Simulation summary

YTiTaO6 (space group P-31c) by HSE06 hybrid DFT => average volume per atom 12.4 Å^3/atom
NaCa4(BO3)3 (space group C2, No. 5) by r2SCAN meta-GGA => average volume per atom 11.6 Å^3/atom [experimental value: NaCa4(BO3)3 (Ama2): volume = 11.50 Å³/atom (295 K, diffraction)]
GeCoSi (space group F-43m, No. 216) by vdW-DF-cx => average volume per atom 13.9 Å^3/atom
GaAl2P2Sb (space group P3m1, No. 156), uniaxial strain ∥ [0001]: +1% by DFT (PBEsol) => average volume per atom 23.1 Å^3/atom
RbZn2P3 (space group Imm2) by r2SCAN meta-GGA => average volume per atom 23.0 Å^3/atom
NiAl3 (space group R-3m) by PET-OMAD-S (machine-learned potential) => average volume per atom 14.2 Å^3/atom
BiAlCl6 (space group P-1) by r2SCAN+rVV10 => average volume per atom 27.5 Å^3/atom [experimental value: BiAlCl6 (P21/c): volume = 29.79 Å³/atom (diffraction)]
ZB InP, +0.75% biaxial strain parallel to (001) by PET-OMat-S+D3(BJ) (machine-learned potential) => average volume per atom 25.7 Å^3/atom [experimental value: unstrained InP (F-43m): volume = 25.27 Å³/atom (diffraction)]
PtAg2 (space group P-3m1, No. 164) by optB88-vdW => average volume per atom 16.9 Å^3/atom
MgO (space group Fm-3m, No. 225), at 6 GPa by PW91 => average volume per atom 9.4 Å^3/atom [experimental value: MgO (Fm-3m) at ambient pressure: volume = 9.33 Å³/atom (diffraction)]
ZrVH4 (space group P4/mmm, No. 123) by r2SCAN meta-GGA => average volume per atom 7.9 Å^3/atom
ScAgSe2 (space group P-3m1, No. 164), +0.75% biaxial strain parallel to (0001) by PET-OMAD-S (machine-learned potential) => average volume per atom 20.9 Å^3/atom
Rb10Li4Fe5O20 (space group Cmc21) by r2SCAN+U => average volume per atom 16.8 Å^3/atom
rhombohedral Sb by optB88-vdW => average volume per atom 32.1 Å^3/atom [experimental value: volume = 30.21 Å³/atom (299 K, diffraction)]
Ga3AlSb4 (space group Amm2), at 1.5 GPa by PET-MAD-S 1.6+D3(BJ) (machine-learned potential) => average volume per atom 27.8 Å^3/atom
Sc2InYN4 (space group R-3m) by PET-OMAD-S (machine-learned potential) => average volume per atom 12.3 Å^3/atom